DFT results

Crystal  Space group  Case  Functional  Remark  Result
AgPtCu₂  P2/c, no. 13  (001) plane strained biaxially by +2%  r2SCAN meta-GGA  -  cell volume per atom 14.5 Å³/atom
Ba₂Ni₅Sn₄  C2/m, no. 12  -  r2SCAN meta-GGA  -  heat of formation -0.34 eV/atom
ordered AgGa₀.₅Al₀.₅Se₂  I-4, no. 82  silicon dopant on an aluminum site, in the growth limit that most favours this defect  r2SCAN+rVV10 with HSE06 band edges  -  defect formation energy at the valence band maximum (q = +1) -0.43 eV; defect formation energy at the valence band maximum (q = 0) 1.43 eV; defect formation energy at the valence band maximum (q = -1) 3.30 eV
LiEuCo₄P₄  P4/mmm, no. 123  -  r2SCAN meta-GGA  -  cell volume per atom 13.9 Å³/atom
Rb₃Ag₂UCl₉  C2/m, no. 12  -  r2SCAN+U  -  N_V (300 K) 4.9e+19 cm^-3; ΔE to next VB (same spin) 0.15 eV; energy separation between the spin-up and spin-down valence-band maxima 0.02 eV
stishovite (SiO₂)  -  pH: 7  a Pourbaix diagram (r2SCAN, with tabulated energies of ions and oxides)  -  ΔG_pbx (pH 7, 1.23 V) 0.18 eV/atom; fraction of atoms, not counting oxygen and hydrogen, that pass into solution or the gas phase at pH 7 and a potential of 1.23 V 100 %; volume of oxygen-bearing solid decomposition products relative to the original volume at 1.23 V and pH 7 0.0
V₆Fe₅Co  Immm, no. 71  -  r2SCAN meta-GGA  -  elastic shear modulus 88.4 GPa; elastic modulus 216 GPa; Poisson's ratio (μ) 0.22; density 7.16 g cm⁻³; bulk modulus (K) 129 GPa; universal anisotropic index 0.17
PdCdSb  F-43m  -  r2SCAN meta-GGA  -  cell volume per atom 21.9 Å³/atom
KGaCr2O8  C2/m  -  r2SCAN meta-GGA  -  specific heat capacity at constant volume c_V (T = 298 K) 0.637 J/g·K
Ge₇C  Amm2, no. 38  (001) plane strained biaxially by +0.8%  DFT (PBEsol)  -  frequency of the lowest Γ-point optical mode (negative values denote imaginary frequencies) 51.30 cm-1
GaAl2N2P  P3m1  C substituting for N (site 1 of 4), 25% C  MS2  -  density of states N(E) averaged over approximately E_F ± 0.4 eV 0.139 states/eV per atom
Cu₂Ag₂Al  I4/mmm, no. 139  -  PET-MAD-S 1.6 (machine-learned potential)  -  frequency of the lowest Γ-point optical mode (negative values denote imaginary frequencies) 92.21 cm-1
Pm-3m Ti3AlC(100) on Pm-3m CsPbCl3(100)  -  -  r2SCAN+rVV10  -  minimum interfacial distance 2.41 Å; interface dipole potential 0.85 eV
C₁₀H₁₈N₈S₂  C2/c, no. 15  -  r2SCAN+rVV10  -  3p orbital population per S atom (occupied states) 3.9; S 3p-band center vs. VBM (occupied states) -2.71 eV
Mg₂LaTaO₆  R-3, no. 148  ε = +3% along [11-20], all other strain components zero  PET-MAD-S 1.6 (machine-learned potential)  -  total energy per atom referenced to zero strain 9.680 meV per atom; axial stress under uniaxial loading (tensile positive) 7.893 GPa
Ga₇P₂As₂Sb₃  R3m, no. 160  -  DFT-LDA  doubtful: it includes the strain energy of another functional's geometry  heat of formation -0.20 eV/atom
Tl₃Sc(AsO₄)₂  P-3m1, no. 164  -  r2SCAN meta-GGA  -  6s orbital population per Tl atom (occupied states) 1.9; Tl 6s-band center vs. VBM (occupied states) -2.56 eV; 6p orbital population per Tl atom (occupied states) 0.5; Tl 6p-band center vs. VBM (occupied states) -2.75 eV; 3d orbital population per Sc atom (occupied states) 1.2; Sc 3d-band center vs. VBM (occupied states) -3.37 eV
LiBaCl₃  Pm-3m, no. 221  -  r2SCAN meta-GGA  -  electric field gradient V_zz at Li 0.00 ×10²¹ V/m²; electric field gradient V_zz at Ba 0.00 ×10²¹ V/m²; electric field gradient V_zz at Cl -2.33 ×10²¹ V/m²; η_Q(Cl) 0.00; absolute value of eQV_zz/h at the chlorine nucleus 4.60 MHz; Cl NQR frequency ν_NQR (highest line) 2.30 MHz
ordered Cd₂PbSe₂.₅Te₀.₅  P3m1, no. 156  under an applied pressure of 0.5 GPa  r2SCAN0  -  calculated lowest direct bandgap 1.796 eV
RbTl₂UCl₆  R3, no. 146  -  r2SCAN+U shifted to the HSE06 gap  -  long-wavelength refractive index 1.77; electronic part of the relative permittivity (ε_el) 3.12; refractive index at 589 nm 1.82; birefringence in the long-wavelength limit 0.015; birefringence at a wavelength of 589 nm 0.016; reciprocal dispersive power 17
Rb₄CuZn₃F₁₂  I4/mmm, no. 139  -  r2SCAN+U  -  energy above hull (E_hull) 8 meV per atom; density 4.97 g cm⁻³
ScZr₂Zn₂  Cmcm, no. 63  -  r2SCAN meta-GGA  -  color coordinate L* 79; a* -1; CIELAB b* (+ yellow, − blue) 0.00; chroma C* 1
LiIn(IO3)4  P-1  -  r2SCAN+rVV10 shifted to the HSE06 gap  -  long-wavelength refractive index 2.01; electronic part of the relative permittivity (ε_el) 4.04; refractive index at 589 nm 2.07; birefringence in the long-wavelength limit 0.184; birefringence at a wavelength of 589 nm 0.205; reciprocal dispersive power 26
CsHgSb  I4/mmm, no. 139  -  r2SCAN+rVV10  -  heat of formation -0.31 eV/atom